Computed values

Al4SbAs3 (P-43m), interstitial Sb, in the growth that favours it most
functional: r²SCAN+rVV10 with HSE06 band edges
remark: further charges may be stable
formation energy with Fermi level in mid gap: 3.74 eV

monoclinic VAs2O7 (P21)
functional: r²SCAN+U and HSE06
remark: signs depend on the cell's orientation
piezoelectric stress coefficient (e14): 0.04 C/m²
piezoelectric stress coefficient (e16): 0.20 C/m²
piezoelectric stress coefficient (e21): -0.32 C/m²
piezoelectric stress coefficient (e22): 0.03 C/m²
piezoelectric stress coefficient (e23): -0.25 C/m²
piezoelectric stress coefficient (e25): -0.03 C/m²

2H-WSe2 (P63/mmc), interstitial P
functional: DD-RSH-CAM
transition level above valence band (0/-1): 0.45 eV
transition level below conduction band (0/-1): 1.07 eV

orthorhombic BeVF4 (Cmcm)
functional: HSE06, on the structure from r²SCAN+rVV10, of the electrons alone, at long wavelengths
birefringence: 0.030
refractive index: 1.461

monoclinic GaAl3PAs3 (Pm)
functional: PET-OMAD-S (machine-learned potential)
remark: without LO-TO splitting
highest zone-center phonon: 405 cm-1

monoclinic Ti2Zn3Sn (Pm)
functional: r²SCAN
volume: 16 Å³/atom

hexagonal chromium(II) selenide (P63/mmc)
functional: optB86b-vdW
remark: not the ground state
volume: 18 Å³/atom
experimental value: volume = 17.69 Å³/atom (diffraction)

rhombohedral bismuth selenide, Bi self-interstitial, at the defect's most favorable μ limit
functional: r²SCAN+rVV10 with HSE06 band edges
remark: further charges may be stable
formation energy with Fermi level at valence band top (charge +3): -0.77 eV
formation energy with Fermi level at valence band top (charge +2): 0.04 eV
formation energy with Fermi level at valence band top (charge +1): 0.85 eV
formation energy with Fermi level at valence band top (charge 0): 1.68 eV

Y2Mg2Ni15 (R-3m)
functional: r²SCAN
formation energy: -0.2 eV/atom

AlInN2(100) [wurtzite (11-20)]/MgSiAs2(100) junction
functional: r²SCAN+rVV10
work of separation: 1.97 J/m²
shortest distance across: 1.71 Å
interface dipole: -0.116 eV

hexagonal YAuIn (P-62m)
functional: HSE06
lowest optical phonon at the zone centre (negative if imaginary): 69.62 cm⁻¹

orthorhombic Mg2Ag7InSb2 (Cmmm)
functional: r²SCAN
mean Bader charge (Mg): 1.59 e
mean Bader charge (Ag): -0.26 e
mean Bader charge (In): 0.46 e
mean Bader charge (Sb): -0.90 e